First-principles data

## hexagonal GaMn3
r2SCAN meta-GGA results
highest lattice vibrational frequency: 254 cm⁻¹
mean vibrational frequency: 166 cm⁻¹
first-moment Debye temperature: 319 K
largest phonon DOS gap: 0 cm⁻¹
ZPVE: 30.9 meV/atom
specific heat c_v at 298 K: 0.402 J g⁻¹ K⁻¹

## LiS2Sc in R-3m, No. 166
r2SCAN meta-GGA results
highest lattice vibrational frequency: 404 cm⁻¹
highest zone-centre LO frequency: 404 cm⁻¹
mean vibrational frequency: 226 cm⁻¹
first-moment Debye temperature: 433 K
largest phonon DOS gap: 0 cm⁻¹
ZPVE: 42.0 meV/atom

## F4Pd in Fdd2, No. 43
r2SCAN meta-GGA results
highest lattice vibrational frequency: 687 cm⁻¹
highest zone-centre LO frequency: 687 cm⁻¹
mean vibrational frequency: 322 cm⁻¹
first-moment Debye temperature: 617 K
largest phonon DOS gap: 80 cm⁻¹
ZPVE: 59.9 meV/atom

## GeOF2 in Pnna
r2SCAN+rVV10 results
highest lattice vibrational frequency: 916 cm⁻¹
mean vibrational frequency: 361 cm⁻¹
first-moment Debye temperature: 693 K
largest phonon DOS gap: 182 cm⁻¹
ZPVE: 67.2 meV/atom
specific heat c_v at 298 K: 0.591 J g⁻¹ K⁻¹

## MgNi2O4 in I4_1/amd, No. 141
r2SCAN+U results
remark: may be too low, without LO-TO splitting
highest lattice vibrational frequency: 700 cm⁻¹

## PtSSb in P2_13, No. 198
r2SCAN meta-GGA results
highest lattice vibrational frequency: 287 cm⁻¹
mean vibrational frequency: 158 cm⁻¹
first-moment Debye temperature: 304 K
largest phonon DOS gap: 25 cm⁻¹
ZPVE: 29.4 meV/atom
specific heat c_v at 298 K: 0.203 J g⁻¹ K⁻¹
observed: Debye temperature = 256 K (ullmannite-type cubic, ceramic, calorimetric, heat capacity)

## OSY in Cmce, No. 64
r2SCAN meta-GGA results
highest lattice vibrational frequency: 572 cm⁻¹
mean vibrational frequency: 278 cm⁻¹
first-moment Debye temperature: 533 K
largest phonon DOS gap: 32 cm⁻¹
ZPVE: 51.7 meV/atom
specific heat c_v at 298 K: 0.461 J g⁻¹ K⁻¹

## NaAlSi3O8 in P-1
r2SCAN meta-GGA results
highest lattice vibrational frequency: 1227 cm⁻¹
highest zone-centre LO frequency: 1227 cm⁻¹
mean vibrational frequency: 513 cm⁻¹
first-moment Debye temperature: 985 K
largest phonon DOS gap: 158 cm⁻¹
ZPVE: 95.5 meV/atom